Calculated properties

r2SCAN meta-GGA gives KCu3Te2 (space group C2/m) an ion-clamped dielectric constant of 7.99, a frequency of the lowest Γ-point optical mode of 18 cm-1 and a maximum zone-center phonon frequency with LO-TO splitting of 214 cm-1.

r2SCAN+U gives Li2Fe4MoO8 (space group C2/m) a cell volume per atom of 10.3 A^3/atom.

DFT (PBEsol) gives AgCuAl2 (space group R3m) a C13 of 76.03 GPa, a C33 of 210.8 GPa, a C44 of 50.64 GPa, a VRH Poisson's ratio of 0.329, a vL (polycrystal) of 5.150 km/s and a shear sound speed (polycrystalline) of 2.599 km/s.

r2SCAN meta-GGA gives AgAuI2 (space group C2) a mass density of 6.81 g/cc and a cohesive energy Ec of 2.37 eV/atom.

PET-OMat-S (machine-learned potential) gives TiNbC (space group P3m1) a minimum optical phonon frequency ω_min at the Γ point (imaginary modes negative) of 201.6 cm-1.

DFT (PBE) gives RbIF6 (space group R-3) a calculated bandgap energy of 4.05 eV.

HSE06 hybrid DFT predicts that AgNbCl6 (space group P312) has a calculated smallest direct band-gap energy Eg,dir of 2.40 eV.

r2SCAN meta-GGA gives In5AlSb6 (space group Cm) an E_form of -0.24 eV/atom.

r2SCAN meta-GGA predicts that NaCl-type ThAs has a r2SCAN plasma frequency of 5.37 eV, a ρ(300 K) for 8 nm × 8 nm wire from r2SCAN of 27.2 μΩ·cm, a phonon-limited resistivity at 77 K from the Ziman formula (r2SCAN) of 3.33 μΩ·cm, a temperature coefficient of the phonon-limited resistivity at 300 K in r2SCAN of 0.35 % per K, a τ_Drude(300 K) of 9.7 fs and a maximum-to-minimum directional resistivity ratio from the r²SCAN functional of 1.

DFT (PBE) gives antifluorite K2O a mass density of 2.30 g/cc, a decomposition energy (negative if stable) of -154 meV per atom and a cohesive energy Ec of 2.63 eV/atom. Measurements on K2O (Fm-3m) find a density of 2.32 g/cm³ (cubic, 298 K) and a cohesive energy of 185 kcal/mol (298 K).

DFT (PBE) gives the (101) surface of RbPd2P2 (space group I4/mmm) (remark: perhaps lowered by a distortion) a surface formation energy of 0.44 J m⁻².

r2SCAN meta-GGA gives Ta2ReCoP2 (space group Pmc2_1) an E_form of -0.65 eV/atom.

r2SCAN+U predicts that LiMnPO4 (space group P2_1/c) has a maximum atomic magnetic moment μ_max of 4.11 μ_B, a saturation magnetization of 0.00 T and an energy by which FM order is favored over the best competing order of -5 meV per magnetic atom. In experiments on LiMnPO4 (olivine, Pnma), the ordered moment is 5.2 μB (for Mn, neutron diffraction).

HSE06 hybrid DFT gives LiGaS2 (space group Pna21) a calculated smallest direct band-gap energy Eg,dir of 4.30 eV. When it is measured, the band gap is 4.15 eV (orthorhombic Pna21, single crystal, optical absorption).

HSE06 hybrid DFT gives IrBS3 (space group C2/c) a calculated smallest direct band-gap energy Eg,dir of 1.63 eV.

RPBE gives NiGa2 (space group P-3m1) a cell volume per atom of 15.1 A^3/atom.